Computed values

At the HSE06 level, C15H10BF2N3O2 (P-1) shows a calculated Eg^dir of 2.15 eV and a calculated band gap in the presence of spin-orbit coupling of 2.15 eV. According to HSE06, cobaltoblödite (Na2Co(SO4)2·4H2O) has a calculated Eg^dir of 5.12 eV. At the r2SCAN+D3 level, InAs (indium monoarsenide) shows a calculated Eg^dir of 0.16 eV. In the lab, InAs (F-43m) shows a band gap of 0.35 eV (cubic, 293 K). At the HSE06 level, the lanthanum nickel aluminum oxide La2NiAlO6 (C2/m) shows a calculated Eg^dir of 2.24 eV. According to r2SCAN+rVV10, Ge3TeSe2 (Pnma) has a calculated Eg^dir of 0.79 eV. At the HSE06 level, BaCu2GeSe4 (P3121) shows a calculated Eg^dir of 1.67 eV and a calculated band gap in the presence of spin-orbit coupling of 1.63 eV. In the lab, it shows a band gap of 1.88 eV (powder) and an optical gap of 1.91 eV (at an unstated temperature). At the r2SCAN level, K2CmF7 (C2/c) shows a calculated Eg^dir of 0.23 eV. According to HSE06, BaFeP2O7 (P21/c) has a calculated Eg^dir of 4.25 eV. According to HSE06, RbSb2Se4 (P-1) has a calculated Eg^dir of 2.14 eV. At the HSE06 level, KCaSbI6 (P312) shows a calculated Eg^dir of 3.14 eV, a calculated band gap in the presence of spin-orbit coupling of 2.74 eV and a calculated smallest same-k valence-to-conduction gap with SOC of 2.77 eV. At the HSE06 level, BeSiB2N4 (Pc) shows a calculated Eg^dir of 6.63 eV and a calculated density of 3.42 g cm⁻³. According to r2SCAN, AgNbO3 (silver metaniobate) (R-3) has a calculated Eg^dir of 2.76 eV. Experiment gives AgNbO3 (Pbcm) a band gap of 2.8 eV (polycrystal, UV-vis absorption).